Laboratory data

Experiment gives PdPb2 (I4/mcm, Z = 4, powder XRD) a cell volume of 275 Å³.